Task: estimate the PBEsol+D3(BJ) result for cubic Zn2AuGe (space group F-43m, #216).
Answer: density of states N(E) averaged over approximately EF ± 0.2 eV 0.464 states/eV per atom and average vF 9.704 10⁵ m/s

Task: estimate the anisotropic Eliashberg theory in r²SCAN result for tetragonal SrAg2Si2 (space group I4/mmm, #139).
Answer: Tc within anisotropic Migdal-Eliashberg theory at the r2SCAN level 0.0 K

Q: What does r2SCAN give for Ru3RhGe4 (space group R3)?
A: The largest atomic magnetic moment is 0.27 μB, the saturation magnetic polarisation Js is 0.10 T, the unsigned degree of spin polarisation at EF is 81 % and the min(E_non-FM) − EFM is 7 meV per magnetic atom.

Q: What does r2SCAN give for tetragonal KCuSn4Te5 (space group I-4, #82)?
A: The average electron effective mass is 0.27 m₀.

Task: estimate the PET-OMAD-S (machine-learned potential) result for MoRuGe2 (space group P21).
Answer: volume 14.6 Å3/atom

Q: What does PBE give for cubic CaPdBi (space group F-43m, #216)?
A: The volume is 26.4 Å3/atom.

Q: What does r2SCAN give for hexagonal Sr2BeGa2Si (space group P-6m2, #187)?
A: The intrinsic resistivity at 300 K is 37.5 μΩ cm.

Q: What does Quantum ESPRESSO (PBE, equivalent core) give for NC–Si–Si–Cl dimers at +1% strain?
A: The Si 2p CLS (right atom) is 0.70 eV.

Task: estimate the r²SCAN+rVV10 result for rhombohedral PbSnTe2 (space group R-3m, #166).
Answer: B0 45 GPa

Task: estimate the PBEsol result for tetragonal Mg3In (space group I4/mmm, #139).
Answer: volume 22.2 Å3/atom

Task: estimate the WC result for galena (PbS).
Answer: volume 26.1 Å3/atom
As measured, it has a volume of 26.15 Å³/atom (diffraction).

Task: estimate the PBEsol result for wurtzite ZnO (space group P63mc, #186) ((0001)-plane biaxial strain: +1.5%).
Answer: average electron effective mass 0.14 m₀
Experiment gives unstrained ZnO (hexagonal, P63mc) an electron mass of 0.27 m_e (300 K).

Task: estimate the anisotropic Eliashberg theory in r²SCAN result for LiCa2Zn (space group Fm-3m).
Answer: Tc within anisotropic Migdal-Eliashberg theory at the r2SCAN level 0.1 K

Q: What does r2SCAN give for tetragonal ordered In0.5Ga0.5N (space group I-42d, #122)?
A: The magnetic moment is 0.00 μB/atom.

Q: What does a learned potential, harmonic, on a structure that the potential relaxed and DFT didn't give for tetragonal ordered Cs0.5K0.25Li0.25Br (space group I-42m, #121)?
A: The minimum optical mode frequency at Γ from a machine-learning force field (MLFF, imaginary modes negative) is 46 cm-1, the ML-potential frequency of the top Gamma-point phonon excluding the LO shift is 267 cm-1, the phonon ω_min over cell-doubling q (ML potential, < 0 if imaginary) is -33 cm-1, the wavenumber of the largest imaginary mode from a machine-learned force field (written as negative, 0 if absent) is -33 cm-1 and the MLIP maximum phonon frequency is 289 cm-1.

Task: estimate the PBE result for tetragonal SrF (space group P4/mmm, #123).
Answer: volume 23.0 Å3/atom

Q: What does G0W0 with spin-orbit coupling give for monoclinic BiSBr (space group C2/m, #12)?
A: The computed bandgap is 1.98 eV.
Experiment gives BiSBr (SbSI type, Pnma) a band gap of 1.88 eV.

Task: estimate the PBEsol result for BaSrTi2O6 (space group P4/mmm) (1 + 1 superlattice) (remark: doubtful).
Answer: hole effective mass mh* harmonically averaged over directions 1.134 m₀

Task: estimate the r²SCAN+rVV10 result for rhombohedral Ba2Mg(BO3)2 (space group R-3m, #166).
Answer: density 5.13 g cm⁻³, decomposition energy ΔEd (compound minus competing phases) -48 meV/atom and cohesive energy per atom 6.35 eV atom⁻¹

Task: estimate the HSE06 result for PbBiO2I (space group Cmcm).
Answer: volume 22.8 Å3/atom

Q: What does PBEsol give for hexagonal Tl (space group P63/mmc, #194)?
A: The lowest zone-center optical phonon frequency (negative if imaginary) is 32.74 cm-1.

Task: estimate the r²SCANh result for rhombohedral Mg2OsH6 (space group R-3, #148).
Answer: volume 8.1 Å3/atom

Task: estimate the r²SCAN+rVV10 result for orthorhombic ordered CsCaBr0.5Cl2.5 (space group Amm2, #38).
Answer: density 3.25 g cm⁻³, decomposition energy ΔEd (compound minus competing phases) 29 meV/atom and cohesive energy per atom 3.98 eV atom⁻¹

Task: estimate the PBEsol result for CdGa2O4 spinel.
Answer: computed bandgap 1.49 eV
Experiment gives it a band gap of 3.5 eV (powder, diffuse reflectance).